DFT results

Ba4Se3Te in I4/mmm, +0.5% uniaxial strain along [110]; r2SCAN; computed lowest direct band-gap energy E_dir: 2.234 eV
Ge2SSe3Sn2 in R3m, rhombohedral, +0.75% uniaxial strain along [11-20]; HSE06; computed lowest direct band-gap energy E_dir: 0.464 eV; total energy per atom referenced to zero strain: 0.235 meV atom⁻¹; σ (uniaxial, tension positive): 0.406 GPa
BiCdF8Sb in Cm, monoclinic, on the lattice of MgBiSbF8; LDA; computed lowest direct band-gap energy E_dir: 4.305 eV
Mo2S8Zr in P-3m1, trigonal; DD-RSH-CAM; computed lowest direct band-gap energy E_dir: 1.071 eV
F6PtTl2 in P-3m1, trigonal; HSE06; computed lowest direct band-gap energy E_dir: 3.964 eV
LaBrClI in Pm, +3.38% shear strain between [100] and [010]; DSH; computed lowest direct band-gap energy E_dir: 4.757 eV
S3Se5 in P1, triclinic, at 8 GPa; M05-2X; computed lowest direct band-gap energy E_dir: 4.192 eV
Ca3GeO in Imma, orthorhombic, +0.75% uniaxial strain along [010]; PBEsol (remark: doubtful: the gap is so narrow that the bands may be crossed or inverted); computed lowest direct band-gap energy E_dir: 0.027 eV; vs measured: unstrained Ca3GeO (Imma): band gap = 0.8 eV (powder, diffuse reflectance)
RbBe2F5 in C2, +1.5% shear strain between [010] and [100]; PBEsol0; computed lowest direct band-gap energy E_dir: 10.30 eV
Zn5SeTe4 in Cm, +2% uniaxial strain along [001]; GW (G0W0 from r²SCAN); computed lowest direct band-gap energy E_dir: 2.220 eV
Cd3HgS3Te in P3m1, trigonal, on the lattice of HgMg3S3Te; HSE06; computed lowest direct band-gap energy E_dir: 0.324 eV
hafnium(IV) oxide (HfO2) in Pmn2_1, orthorhombic, +2.25% shear strain between [100] and [010]; HSE06; computed lowest direct band-gap energy E_dir: 5.776 eV; vs measured: unstrained HfO2 (monoclinic, P21/c): smallest direct gap = 5.61 eV (powder, 300 K, diffuse reflectance)
AlBrCuGaS3 in Cm, monoclinic; HISS; computed lowest direct band-gap energy E_dir: 3.076 eV
LiPbRhTi in F-43m, cubic, at 5 GPa; HSE06; computed lowest direct band-gap energy E_dir: 2.064 eV
Cd4HgS3Te2 in R3m, rhombohedral, +6.75% shear strain between [11-20] and [1-100]; HISS; computed lowest direct band-gap energy E_dir: 0.457 eV; total energy per atom referenced to zero strain: 9.046 meV atom⁻¹; τ_shear: 1.464 GPa
Ba2SrPbS4 in P2/m, on the lattice of Ba2SrPbSe4; RS-DDH+SOC; computed lowest direct band-gap energy E_dir: 3.114 eV